Calculated properties

NaHfS2 [R-3m] was studied in r2SCAN, where its smallest principal value of ħω_p equals 1.40 eV, its solar absorption efficiency of a flat surface equals 57 %, its negative of the ratio of the real to the imaginary part of the permittivity at 633 nm equals 0.00, its R(633 nm) equals 23 %, its light transmittance τv of a layer of thickness 10 nm under daylight illumination equals 94 % and its variation of reflectance R with polarisation at 633 nm equals 7 points.

Within PET-OMAD-S (machine-learned potential), GeSi5 [I-4m2] is found to have an incompressibility of 84 GPa.

Within PBE, TaCrCo2As2 [I-42d] is found to have a mass per unit volume of 9.18 g cm⁻³, a decomposition energy (negative if stable) of 56 meV atom⁻¹, a cohesive energy per atom of 4.95 eV atom⁻¹ and a N(EF) of 0.55 per eV per atom.

FeAs2 [Pnnm] (+3% uniaxial strain along [100]) was studied in r2SCAN, where its conduction-band effective mass equals 1.17 m_0.

When TaCo3 (Pm-3m) is measured, the density is 12.25 g/cm³ (α, Cu3Au type, X-ray density, metastable phase, X-ray diffraction). L12 TaCo3 was studied in r2SCAN, where its mass per unit volume equals 12.54 g cm⁻³ and its N(EF) equals 0.67 per eV per atom.

Within r²SCAN+rVV10, CrOF3 [P42/mnm] (remark: the magnetic order is undecided) is found to have a largest local moment of 1.03 Bohr magnetons, a volume magnetization μ0M of 0.20 T, a modulus of the electron spin polarization P(EF) of 100 % and an energetic preference for ferromagnetism over the lowest-lying alternative ordering of 4 meV per magnetic atom.

Within r2SCAN, Mg3Ni4O8 [R-3m] is found to have a largest local moment of 1.65 Bohr magnetons, a volume magnetization μ0M of 0.00 T and an energetic preference for ferromagnetism over the lowest-lying alternative ordering of -7 meV per magnetic atom.

Measurements on NbPd3 (I4/mmm) find a = 3.895, c = 7.913 Å (diffraction). Within PBEsol, D022 NbPd3 is found to have a length of lattice vector a of 3.878 Å, a length of lattice vector c of 7.963 Å, a mass per unit volume of 11.43 g cm⁻³, a mean distance to the closest neighbouring atom of 2.742 Å, a distance from palladium to the closest atom in its first coordination shell of 2.742 Å and a d_max from Pd to its first coordination shell of 2.779 Å.

Within HSE06, CaPb2O5 [C2/c] is found to have a calculated energy band gap of 1.69 eV.

Within LDA, InGaAl2P4 [P-42m] is found to have a volume of 21.1 Å³/atom.

Within HSE06@PBE, CsLi3F4 [Pm-3m] is found to have a calculated energy band gap of 5.06 eV.

Ca4Bi2As [I4/mcm] was studied in PBE, where its volume equals 31.0 Å³/atom.